Computed values

Compound, Space group, System, Method, Theoretical VBM–CBM gap [eV], experiment
Gd1 Mg2 O5 Tl1, "Cmcm, #63", -, HSE06, 3.1, -
Cu1 P1 Sr1, "P63/mmc, #194", -, WC+SOC, 0.0, -
Ca2 I1 P1, "R-3m, #166", -0.8% biaxial strain in the (11-20) plane, HSE06@PBE, 2.4, -
cubic perovskite potassium magnesium hydride, -, start: HSE06, GW (G0W0 from HSE06), 5.4, -
Rb2Ca2SbAs, P4mm, -, r2SCAN+rVV10, 2.0, -
Nb1 Ta2, "P-3m1, #164", on the lattice of NbMo2, GGA-PBE, 0.0, -
Mo1 Nb1 S4, "P-6m2, #187", -, optB88-vdW, 0.0, -
Ag1 Ir2 Ni1, "P4/mmm, #123", -, GGA-PBE, 0.0, -
Cl4 Mg1 Tl2, "Pbam, #55", -, HSE06, 3.6, -
Cl2 F1 Pb1 Rb1, "Amm2, #38", -, HSE06, 3.6, -
half-Heusler niobium iron antimonide, -, at 12 GPa, GGA-PBEsol, 0.5, NbFeSb (F-43m) at ambient pressure: band gap = 0.41 eV (room-temperature FTIR reflectance)
Lu2ZnSe4, Fd-3m, -, HSE06, 1.1, -
cooperite (platinum monosulfide), -, +3% uniaxial strain along [001], HSE06@PBE, 1.3, "PtS (tetragonal, B17, P42/mmc): band gap = 0.64 eV (polycrystal, thermal gap, p-type)"
zinc-blende GaAs, F-43m, -, PBE0@PBE, 1.9, band gap = 1.43 eV (bulk)
C40 tantalum disilicide, -, +1.5% uniaxial strain along [1-100], GGA-PBEsol, 0.0, "unstrained TaSi2 (P6422): band gap = 0 eV (a metal, no gap)"
WOs2B, Pnma, -, r²SCAN, 0.0, -